Simulation summary

Q: What does r2SCAN+rVV10 give for C8H16N4S2 [P-1]?
A: The mean electron effective mass is 6.40 electron masses.

Task: estimate the r2SCAN+U+rVV10 result for CsCuMn2Cl8 [P-3].
Answer: mean electron effective mass 2.50 electron masses

In the lab, unstrained Bi2O2Se (I4/mmm) shows an electron mass of 0.13 m_e (in the basal plane, Shubnikov-de Haas oscillations).
Q: What does OFR2 give for Bi2O2Se [I4/mmm] (+1.5% uniaxial strain along [100]) (remark: doubtful: the result may have an error that comes from the set-up or the analysis)?
A: The mean electron effective mass is 0.17 electron masses.

Q: What does r2SCAN+rVV10 give for ordered SrTe0.5S0.5 [P6_3/mmc]?
A: The mean electron effective mass is 0.48 electron masses.